{"formula": "amorphous Hf46Al44La5Si5 oxynitride with 5% N", "xc": "r2SCAN+rVV10", "remark": "a learned potential made the glass", "mean Born charge of Al [e]": 2.90, "mean Born charge of Hf [e]": 4.72, "mean Born charge of La [e]": 4.20, "mean Born charge of N [e]": -2.53, "mean Born charge of O [e]": -2.21, "mean Born charge of Si [e]": 3.25}
{"formula": "ScCr2B4 (scandium chromium boride)", "sg": "Immm", "xc": "r2SCAN + spin-orbit coupling", "MAE per unit volume [MJ/m³]": 0.21, "MAE [meV per magnetic atom]": 0.044}
{"formula": "CoSnF6", "sg": "R-3", "xc": "r2SCAN+U", "net spin moment [μ_B/atom]": 0.0}
{"formula": "HfTaNbC3 (hafnium tantalum niobium carbide)", "sg": "P4mm", "case": "W atom occupying a Ta lattice site (W_Ta) (site 2 of 2), 1 out of 8", "xc": "HISS", "near-Fermi-level density of states (DOS, window half-width ≈ 0.4 eV) [states/eV per atom]": 0.224}
{"formula": "AlGaO3 (aluminum gallium oxide)", "sg": "C2/c", "xc": "r2SCAN", "shortest bond length from Ga to its first coordination sphere [Å]": 1.816, "maximum first-shell bond length around gallium [Å]": 1.884}
{"formula": "Bi2S2Te", "sg": "I4/mmm", "xc": "SG4", "near-Fermi-level density of states (DOS, window half-width ≈ 0.2 eV) [states/eV per atom]": 0.306}
{"formula": "w-AlN", "xc": "HSE06", "computed minimum vertical gap between the valence and conduction bands [eV]": 5.65, "experiment": "band gap = 6.28 eV (wurtzite, 300 K)"}
{"formula": "intermetallic WPd5Cu4", "sg": "P4/mmm", "xc": "r2SCAN", "K_0 [GPa]": 190}
{"formula": "BaPt4Sb6 (barium platinum antimonide)", "sg": "C2/c", "xc": "r2SCAN+rVV10", "average Bader charge of Ba [e]": 1.42, "average Bader charge of Pt [e]": -0.92, "average Bader charge of Sb [e]": 0.38}
{"formula": "ZrSiO4", "sg": "I41/amd", "case": "+1% isotropic strain within the (110) plane", "xc": "r2SCAN", "V/N [Å³ per atom]": 11, "experiment": "unstrained ZrSiO4 (I41/amd): volume = 10.86 Å³/atom (diffraction)"}
{"formula": "EuAl2S4 (europium aluminum sulfide)", "sg": "Cccm", "xc": "r2SCAN", "√⟨u²⟩ per Cartesian component for Eu at 0 K [Å]": 0.041, "√⟨u²⟩ per Cartesian component for Al at 0 K [Å]": 0.052, "√⟨u²⟩ per Cartesian component for S at 0 K [Å]": 0.053}
{"formula": "orthorhombic ThS2(100) with a monoclinic B4C(010) overlayer", "xc": "r2SCAN+rVV10", "work of separation (WoS) [J m-2]": 1.86, "shortest interatomic distance across the interface [Å]": 1.87, "interfacial dipole [eV]": -0.85}
{"formula": "CaYRu2Si4 (calcium yttrium ruthenium silicide)", "sg": "Pm", "xc": "r2SCAN", "average Bader volume per Ca atom [Å^3]": 13.2, "average Bader volume per Y atom [Å^3]": 15.8, "average Bader volume per Ru atom [Å^3]": 21.3, "average Bader volume per Si atom [Å^3]": 17.8}
{"formula": "Bi2CoSnO6 (bismuth cobalt tin oxide)", "sg": "P21/c", "xc": "r2SCAN+U shifted to the HSE06 gap", "n_∞": 2.36, "electronic dielectric constant": 5.58, "n at 589 nm": 2.46, "optical anisotropy Δn in the long-wavelength limit": 0.040, "589 nm birefringence": 0.045, "ν_d": 19}
{"formula": "Sr4O(SeO3)Se2", "sg": "Pm", "case": "interstitial H atom (H_i)", "xc": "r2SCAN with HSE06 band edges", "(+1/0) donor level above the valence band [eV]": 2.18, "(+1/0) donor level below the conduction band [eV]": 1.17, "(0/-1) acceptor level above the valence band [eV]": 2.18, "(0/-1) acceptor level below the conduction band [eV]": 1.17}
{"formula": "MgAl2S4", "sg": "R-3m", "case": "interstitial H", "xc": "DD-RSH-CAM", "(+1/-1) transition level above the valence band [eV]": 1.98, "(+1/-1) transition level below the conduction band [eV]": 1.77}